Computed values

## Sr2Pd3SnGe4 (space group P-4m2)
DFT-r2SCAN results
small-sphere absorption in water over the 400–700 nm range: 22 μm²/μm³
small-sphere absorption in water over the 700–1350 nm range: 6.6 μm²/μm³

## Nb2Se (space group C2/m), (001) surface, ending in Nb over Se
DFT-r2SCAN results
surface energy γ: 0.7 J/m2

## MnPt2Cu (space group I4/mmm)
r2SCAN + SOC results
local orbital moment on Pt for spin quantisation along the a axis: 0.000 Bohr magnetons

## CaGd4O7 (space group P-1)
DFT-r2SCAN results
electron effective mass along [100]: 0.93 m₀
electron effective mass me* (6° off the b-axis): 1.6 m₀
me* (6° from c*): 2.3 m₀

## Cu3TiTe4 (space group P-43m), spin-orbit: if heavy
Eliashberg theory (on r2SCAN's linear response, with PBEsol's spin-orbit correction) results
superconducting Tc within the isotropic approximation to Eliashberg theory: 1.3 K
anisotropic Migdal–Eliashberg critical temperature Tc (r²SCAN, SOC-corrected where applicable): 1.6 K
electron-phonon coupling parameter λel-ph: 0.56
α²F-weighted log-average phonon energy from r2SCAN, including any correction for SOC: 11.1 meV
Sommerfeld coefficient γ (r2SCAN, SOC-corrected where applicable): 30.07 mJ/(mol K²)
defect-free London length λL calculated with r2SCAN, including the spin-orbit correction if any: 122 nm

## BaC2O4·H2O (space group C2/m)
DFT-r2SCAN results
elastic modulus c44: 10.0 GPa
elastic modulus c55: 24.5 GPa
elastic modulus c66: 8.5 GPa
elastic modulus c15: -11.8 GPa
elastic modulus c25: -2.1 GPa
elastic modulus c35: -9.9 GPa

## In2Ga3P3S3 (space group Pmm2), at 300 K
DFT-r2SCAN results
lattice thermal conductivity (κl) along [100]: 12 W m⁻¹ K⁻¹
κL along b: 3.6 W m⁻¹ K⁻¹
lattice thermal conductivity κl in the c direction: 5.8 W m⁻¹ K⁻¹

## SnSb2Te4 (space group R-3m)
DFT-r2SCAN results
E_f: -0.2 eV/atom
experiment: formation enthalpy = -143.6 kJ/mol (powder, 298 K, EMF of concentration cells)

## Pb7SnTe8 (space group Fm-3m), electrons as charge carriers
r2SCAN + SOC results
remark: The undoped crystal's own electrons and holes change the coefficient by 10 μV/K or more up to 10¹⁸ per cm³ at 300 K, up to 10¹⁹ at 600 K and up to 10¹⁹ at 900 K, and the second set's often at heavier doping and lower temperature too. Those values hang on the overlap, and on giving electrons and holes the same relaxation time. r2SCAN can close a real gap. HSE06 gives these bands no gap
Seebeck coefficient α for a doping density of 1e+18/cm³ at 300 K: -84 uV/K
Seebeck coefficient α for a doping density of 1e+19/cm³ at 300 K: -102 uV/K
Seebeck coefficient α for a doping density of 1e+20/cm³ at 300 K: -42 uV/K

## Sr3Mg7Ge4 (space group C2/m)
DFT-r2SCAN results
elastic modulus c46: -5.1 GPa

## BaV(BF4)F6 (space group Pnma)
r2SCAN + SOC results
spin splitting ΔEVB: 0.00 meV
α (VB spin splitting): 0.00 eV Å
conduction-electron spin splitting: 0.00 meV
coefficient α of the linear-in-k spin splitting in the conduction band: 0.00 eV Å

## ordered Mg0.25Cd0.5Zn0.25Te (space group I-4), hole transport
r2SCAN + SOC results
Seebeck coefficient α for a doping density of 1e+18/cm³ at 300 K: 487 uV/K
Seebeck coefficient α for a doping density of 1e+19/cm³ at 300 K: 292 uV/K
Seebeck coefficient α for a doping density of 1e+20/cm³ at 300 K: 121 uV/K
Seebeck coefficient α for a doping density of 1e+21/cm³ at 300 K: 36 uV/K